Q: What does r2SCAN meta-GGA give for As2 S11 Si4 in Cm?
A: The volume is 31.9 Å³ per atom.

Task: estimate the PET-OMAD-S (machine-learned potential) result for ordered K₂Te₀.₅Se₀.₅ in P4/mmm.
Answer: volume 40.3 Å³ per atom

Task: estimate the PET-OMat-S (machine-learned potential) result for Ba2N in R-3m (at 2 GPa).
Answer: volume 32.0 Å³ per atom
Experimentally, Ba2N (R-3m) at ambient pressure has a volume of 35.03 Å³/atom (293 K, diffraction).

Task: estimate the r2SCAN+rVV10 result for intermetallic Ba₂Pt in Fm3̄m.
Answer: volume 36.5 Å³ per atom

Q: What does r2SCAN meta-GGA give for intermetallic Ca₂Pt₂Cd in Immm?
A: The volume is 22.2 Å³ per atom.

Q: What does DFT (PBE) give for fcc Ag?
A: The volume is 17.8 Å³ per atom.
Experimentally, it has a volume of 16.87 Å³/atom (diffraction).

Task: estimate the r2SCAN+rVV10 result for I2 Mg1 O6 in P3.
Answer: volume 13.9 Å³ per atom

Task: estimate the r2SCAN+D4 result for N1 O2 in P2₁/m.
Answer: volume 12.8 Å³ per atom
Measurements on N1 O2 (P21/c) find a volume of 13.54 Å³/atom (228 K, diffraction).

Q: What does AM05 give for face-centered cubic Rb?
A: The volume is 73.2 Å³ per atom.
When Rb (Im-3m) is measured, the volume is 88.23 Å³/atom (77 K, diffraction).

Task: estimate the r2SCAN meta-GGA result for ε-TiH₂.
Answer: volume 7.2 Å³ per atom
In the lab, TiH2 (I4/mmm) shows a volume of 7.25 Å³/atom (diffraction).

Task: estimate the PW91 result for hcp Y in P63/mmc.
Answer: volume 32.5 Å³ per atom
In experiments on Y (P63/mmc), the volume is 33.01 Å³/atom (diffraction).

Q: What does GFN1-xTB (tight binding) give for wurtzite AgBr in P63mc?
A: The volume is 31.6 Å³ per atom.
Experimentally, AgBr (Fm-3m) has a volume of 24.04 Å³/atom (diffraction).

Q: What does DFT (PBE) give for the rubidium niobium fluoride RbNbF₆ in P4₂/mmc?
A: The volume is 38.6 Å³ per atom.

Task: estimate the HSE06 hybrid DFT result for the cesium lithium yttrium fluoride Cs₂LiYF₆ in Fm3̄m.
Answer: volume 17.5 Å³ per atom

Q: What does r2SCANh give for perovskite RbMnF₃?
A: The volume is 15.0 Å³ per atom.

Task: estimate the Stillinger-Weber (force field) result for zincblende ZnS ([111] axis strained uniaxially by +1.5%).
Answer: volume 19.8 Å³ per atom
When unstrained ZnS (F-43m) is measured, the volume is 19.09 Å³/atom (diffraction).